Computed values

When TiNi3 (P63/mmc) is measured, the volume is 11.67 Å³/atom (diffraction).
Q: What does rVV10 give for η-TiNi$_{3}$?
A: The average volume per atom is 12 Å^3/atom.

Task: estimate the r²SCAN+U result for Cu$_{3}$ZnF$_{8}$ (#8).
Answer: net magnetization 0.0 μB per atom

Task: estimate the GGA-PBEsol result for YSi$_{2}$NbO$_{8}$ (#119).
Answer: compression modulus 207 GPa

Q: What does r²SCAN shifted to the HSE06 gap + SOC give for H$_{3}$SI (#160)?
A: The n(E ⊥ c) at 589 nm is 2.26 and the refractive index at 589 nm for light polarized along c is 1.99.

Q: What does r²SCAN give for GdCu$_{2}$O$_{4}$ (#15)?
A: The phonon free energy F$_{ph}$(50 K) is 63 meV atom⁻¹, the phonon free energy F$_{ph}$(100 K) is 62 meV atom⁻¹, the phonon free energy F$_{ph}$(200 K) is 53 meV atom⁻¹, the phonon free energy F$_{ph}$(298 K) is 36 meV atom⁻¹, the phonon free energy F$_{ph}$(600 K) is -52 meV atom⁻¹ and the phonon free energy F$_{ph}$(1000 K) is -224 meV atom⁻¹.

Q: What does HSE06+D3 give for a sheet of NiO$_{2}$ (#186) (4L)?
A: The surface electron affinity (EA) is 6.8 eV.

Q: What does r²SCAN+rVV10 give for Y$_{4}$SiTe$_{2}$Se (#10)?
A: The Y 4d projected DOS at the Fermi level (states/eV per Y atom) is 0.60, the Si 3p projected DOS at the Fermi level (states/eV per Si atom) is 0.094, the Te 5s projected DOS at the Fermi level (states/eV per Te atom) is 0.003, the Te 5p projected DOS at the Fermi level (states/eV per Te atom) is 0.083 and the Se 4p projected DOS at the Fermi level (states/eV per Se atom) is 0.050.

Q: What does r²SCAN give for 312 MAX phase Hf$_{3}$SnC$_{2}$?
A: The g(E$_{F}$) is 0.26 per eV per atom.